Q: What does SevenNet-l3i5 (machine-learned potential) give for YNiAuZn (R3m) ((0001)-plane biaxial strain: +0.75%)?
A: The lowest optical phonon at the zone centre (negative if imaginary) is 93.21 cm⁻¹.

Q: What does hybrid DFT (HSE06) give for ZrPt4S7Se3 (P3m1) (+1.6% biaxial strain in the (0001) plane, other dimensions held)?
A: The theoretical smallest direct gap is 1.159 eV.

Task: estimate the r2SCAN+rVV10 result for a marcasite-type NiSb$_2$(101)/cubic GaSb(110) stack.
Answer: shortest distance across 2.43 Å and interface dipole 0.245 eV

Q: What does DFT-PBEsol give for Cs2CaI4 (I4/mmm) (+1.6% biaxial strain in the (001) plane)?
A: The volume is 50.4 Å³/atom.

Task: estimate the DFT-PBEsol result for Sc2Se3 (Fddd) (-1% biaxial strain in the (001) plane).
Answer: energy relative to the unstrained cell 1.914 meV/atom and mean in-plane stress, positive in tension -1.162 GPa

Task: estimate the r2SCAN+rVV10 with HSE06 band edges result for cubic SrZrO$_3$(110) deposited on monoclinic As$_2$S$_3$(010).
Answer: valence offset (film less substrate) -1.75 eV and conduction offset (film less substrate) 0.396 eV

Experiment gives CoSb2O6 (P42/mnm) an ordered moment of 3.3 μB (for Co, give or take 0.2, extrapolated to 0 K, by neutron diffraction).
Q: What does HSE06+D3 give for cobalt antimonate (P4$_2$/mnm) (remark: D3 may have made this false)?
A: The spin moment of Co is 2.62 μB.

Q: What does DFT-PBEsol give for URh2Sn2 (I4/mmm) (remark: not the ground state)?
A: The density of states within about 0.4 eV of the Fermi level is 1.780 states/eV per atom and the largest spin moment on one atom is 2.425 μB.